Computed values

crystal  space group  system  theory  remark  result  measured
Zn2Si2AsP3  C2, no. 5  lithium substitutional on zinc, at the defect's most favorable μ limit  r²SCAN with HSE06 band edges  -  defect formation energy at mid-gap 0.45 eV  -
MgSnO3  R3c  -  r²SCANh  -  calculated direct gap Eg^dir 4.27 eV; calculated Eg (with SOC) 4.14 eV; ρ 5.76 g/cm³; decomposition energy (negative if stable) 6 meV/atom  MgSnO3 (phase not stated): optical gap = 3.38 eV (film, direct allowed, spray-deposited from 1:1 Mg:Sn solution, annealed at 500 C, Tauc plot)
chalcopyrite CuBSe2  I-42d, no. 122  -  r²SCAN  -  absolute value of the nuclear quadrupole coupling constant of boron 0.039 MHz; maximum boron nuclear quadrupole resonance (NQR) frequency 0.020 MHz; electric field gradient Vzz at Se -25.3 ×10²¹ V/m²; η of the EFG at Se 0.86  -
Y12MgCo6  Im-3, no. 204  -  r²SCAN  -  Y local moment -0.14 μ_B; Mg local moment -0.17 μ_B; Co local moment 1.02 μ_B  -
Rb2VO3  Cmcm, no. 63  -  r²SCAN+U  -  average on-site plus induced spin moment μs per V 1 μ_B  -
GaAlAsP  R3m, no. 160  -  AFQMC on cohesion (against r²SCAN)  -  AFQMC correction to the cohesive energy 0.09 eV per atom  -
Na2CaPuCl8  P2/m, no. 10  -  r²SCAN+rVV10  -  effective valence band density of states (300 K) 5.7e+20 per cm³; energy separation to the next valence band of the same spin 0.09 eV; ΔE to VB top of opposite spin 0.02 eV  -
Be3AlH9  Cc, no. 9  -  r²SCAN shifted to the HSE06 gap  -  energy at which direct absorption first reaches 1 per micrometre 6.14 eV; calculated onset–gap separation (E_onset − E_gap) 0.84 eV; energy at which direct absorption first reaches 10 per micrometre 6.56 eV; 589 nm absorption coefficient due to k-conserving transitions 0.00 per μm; ideal solar cell efficiency for a 0.5 μm thick absorber with direct absorption only 0.0 %  -
BaWTeO5F2  P21/c, no. 14  hydrogen interstitial  r²SCAN with HSE06 band edges  -  no. of unpaired e⁻ (charge +1) 0.00; no. of unpaired e⁻ (charge 0) 1; no. of unpaired e⁻ (charge -1) 0.00  -
SbPTeSe2  Cm, no. 8  at the lattice parameters of SbAsTeSe2  HSE06+D3(BJ)  -  calculated electronic band gap 0.22 eV  -
ordered CdTe0.8S0.2  R3m, no. 160  -  r²SCAN+rVV10  -  formation energy from the elements -0.54 eV per atom  -
ordered Mg0.5Hg0.5Te  P-4m2, no. 115  -  r²SCAN  -  lowest optical phonon frequency at Γ (imaginary shown as negative) 31.06 1/cm  -
C13H9Cl2N5OS2  P-1, no. 2  -  r²SCAN+rVV10  -  effective mass of electrons 19.00 m_e  -
Er2SiO4S  Cmce  -  r²SCAN shifted to the HSE06 gap  -  long-wavelength refractive index 2.01; high-frequency dielectric constant 4.05; real part of the complex refractive index at 589 nm 2.06; double refraction at long wavelengths 0.055; 589 nm birefringence 0.057; Abbe's number 31  -
Ag2Zn  I4/mmm, no. 139  -  r²SCAN  -  calculated electronic band gap 0.00 eV  -
Rb3Bi3SnS8  R-3m, no. 166  -  r²SCAN+rVV10  -  E_above_hull 16 meV/atom; crystal binding energy relative to isolated atoms 3.39 eV per atom; ρ 4.74 g/cm³; E_form (SOC) -0.771 eV per atom  -
Bi4O4ICl3  P4mm, no. 99  -  r²SCAN+rVV10  -  calculated electronic band gap 1.94 eV  Bi4O4ICl3 (alloy, P4/nmm): band gap = 2.24 eV (optical absorption edge)
LaIn0.375Sc0.625O3  Pnma  random alloy  r²SCAN  -  volume 13.6 A^3/atom  -
TiTe2  P63mc  -  r²SCAN+rVV10  -  layer exfoliation energy 20.8 meV/Å²; layer exfoliation energy (ΔE_exf) 86 meV/atom; Fermi-level DOS of the isolated layer 0.44 per eV per atom; monolayer work function 4.95 eV; monolayer thickness between outermost atomic centers 3.43 Å  -
Sc2Ir5AlB2  P4/mbm, no. 127  -  r²SCAN  -  DOS(EF) (with SOC) 0.09 per eV per atom; cohesive energy including spin-orbit coupling 6.58 eV per atom  -
Mn3Co4Al  Cmmm, no. 65  +2.25% biaxial strain parallel to (001), zero out-of-plane strain  GAM  -  net spin moment 1.83 μB/atom  -
a-In2O3-SnO2-Al2O3 (38.8 mol% In2O3 and 10.4 mol% Al2O3, balance SnO2)  -  -  r²SCAN  a learned potential made the glass  static dielectric constant ε0 14.116  -
CsGaVF6  P312, no. 149  -  r²SCAN+U  -  effective mass of electrons 0.60 m_e  -
Sn3SbF9  Pbcm, no. 57  -  r²SCAN  -  elastic constant C44 21.6 GPa; elastic constant C55 9.5 GPa; elastic constant C66 10.2 GPa  -